chromium niobate [No. 12]
functional: HSE06
calculated band gap: 3.66 eV
lab value: CrNbO4 (alloy, P42/mnm): band gap = 2.39 eV (UV-vis diffuse reflectance)

FeIr3 [No. 221], using the UIr3 cell parameters
functional: HSE06
calculated band gap: 0.00 eV

K2TlPaSe4 [No. 10]
functional: r²SCAN+rVV10
calculated band gap: 0.85 eV

wurtzite aluminum antimonide [No. 186]
functional: HSE06
calculated band gap: 1.64 eV
lab value: AlSb (zincblende, F-43m): band gap = 1.58 eV (300 K)

ScZrAl [No. 107], (1 1 0) surface, thickness t = 11.1 Å
functional: HISS
calculated band gap: 0.00 eV

BaCu2S2 [No. 141]
functional: AM05
calculated band gap: 1.49 eV
lab value: BaCu2S2 (phase not stated): band gap = 2.3 eV

Mn7Pd9 [No. 139]
functional: HSE06
calculated band gap: 0.00 eV

Nb5Se8 [No. 12]
functional: r²SCAN+rVV10
calculated band gap: 0.00 eV

CsBiCo2Cl8 [No. 148]
functional: HSE06
calculated band gap: 4.08 eV

K2LiAlH6 [No. 225], (001) plane strained biaxially by +1.6%, remaining dimensions unchanged
functional: HSE06
calculated band gap: 3.41 eV

IrCuPt4 [No. 97]
functional: r²SCAN
calculated band gap: 0.00 eV

SnTaF7 [No. 11]
functional: r²SCAN
calculated band gap: 4.62 eV